Simulation summary

With r²SCAN+DMFT at 600 K with a fixed double counting, paramagnetic, we obtain for Ti2Mn3Ge in P63/mmc (double counting: fixed, bands: r2scan, kelvin: 600) a paramagnet's gap by DMFT of 0.0 eV, a paramagnet's largest lasting local moment along one axis by DMFT of 0.70 μB and a largest instantaneous local moment along one axis by DMFT of 2.13 μB.

Calculations on strontium technetium oxide (Sr7Tc8O24) in Pm-3m (double counting: following, bands: pbesol, kelvin: 600) with PBEsol+DMFT at 600 K, paramagnetic yield a paramagnet's gap by DMFT of 0.0 eV, a lasting local moment by DMFT of 1.96 μB and an instantaneous local moment by DMFT of 2.42 μB.

Calculations on FeNi4Sn4 in P63/mmc (double counting: fixed, bands: pbesol, kelvin: 600) with PBEsol+DMFT at 600 K with a fixed double counting, paramagnetic yield a paramagnet's gap by DMFT of 0.0 eV, a mass enhancement by DMFT of 1.46, an electronic heat capacity coefficient γ by DMFT, per formula unit of 14.4 mJ/(mol K²), a paramagnet's largest lasting local moment along one axis by DMFT of 0.53 μB and a largest instantaneous local moment along one axis by DMFT of 1.85 μB.

With r²SCAN+DMFT at 600 K with a fixed double counting, paramagnetic, we obtain for intermetallic Co4Rh5Pt in Amm2 (double counting: fixed, bands: r2scan, kelvin: 600) a paramagnet's gap by DMFT of 0.0 eV.

With r²SCAN+DMFT at 600 K with a fixed double counting, paramagnetic, we obtain for intermetallic ScTa3V2Fe12 in I-4m2 (double counting: fixed, bands: r2scan, kelvin: 600) a paramagnet's gap by DMFT of 0.0 eV, a paramagnet's largest lasting local moment along one axis by DMFT of 0.77 μB and a largest instantaneous local moment along one axis by DMFT of 1.98 μB.

Calculations on MnGe in P213 with r²SCAN+DMFT at 600 K with a fixed double counting, paramagnetic yield a paramagnet's gap by DMFT of 0.0 eV, a largest instantaneous local moment along one axis by DMFT of 2.64 μB and a paramagnet's largest lasting local moment along one axis by DMFT of 1.88 μB. In experiments on it, the band gap is 0 eV (a metal, no gap).

With r²SCAN+DMFT at 600 K with a fixed double counting, paramagnetic, we obtain for intermetallic Fe3Rh4Ga in P4/mmm a paramagnet's gap by DMFT of 0.0 eV, a largest instantaneous local moment along one axis by DMFT of 3.07 μB and a paramagnet's largest lasting local moment along one axis by DMFT of 2.92 μB.

With PBEsol+DMFT at 600 K with a fixed double counting, paramagnetic, we obtain for intermetallic Nb5Co3 in P4/mmm (double counting: fixed, bands: pbesol, kelvin: 600) a paramagnet's gap by DMFT of 0.0 eV, a mass enhancement by DMFT of 1.80, an electronic heat capacity coefficient γ by DMFT, per formula unit of 57.1 mJ/(mol K²), a paramagnet's largest lasting local moment along one axis by DMFT of 0.78 μB and a largest instantaneous local moment along one axis by DMFT of 1.77 μB.